Calculated properties

Formula	Space group	Case	Functional	Bulk elastic modulus [GPa]	experiment
Al₂CuRh	P4/mmm	-	PBEsol	167	-
rock-salt MgSe	Fm-3m	at 1.5 GPa	PBEsol	71	MgSe (Fm-3m): bulk modulus 62.8 GPa (powder, energy-dispersive X-ray diffraction under pressure)
Au₃Tm	Cmcm	-	PBE	110	-
TlCrSe2	R3m	-	r2SCAN	53	-
Ca₄S₃Te	Pm3̄m	-	PET-OMAD-S (machine-learned potential)	53	-
HfZr3N4	P4/mmm	-	PET-OMat-S (machine-learned potential)	240	-
Mg2TaN3	C2/m	-	r2SCAN	200	-
Ba₂NaO₆Re	Fm3̄m	-	r2SCAN	94	-
Ba₂GaO₆V	Fm3̄m	-	PET-MAD-S 1.6 (machine-learned potential)	170	-
O₆SrV₂	C2/m	-	r2SCAN	27	-
AlAs₂Ga₂N	I4̄m2	-	PET-MAD-S 1.6 (machine-learned potential)	91	-
F₃₀MgV₄Zr₅	R3̄	-	r²SCAN+U	7	-
face-centered cubic Pb	-	-	PBEsol	47	bulk modulus 45.8 GPa (293 K, typical value)
alpha-Ti	P6₃/mmc	-	PBEsol	119	bulk modulus 105 GPa (polycrystal, 298 K)
CsCl-type AuMg	-	-	PBE	82	-
face-centered cubic Au	-	-	PBEsol	177	bulk modulus 171 GPa (isothermal)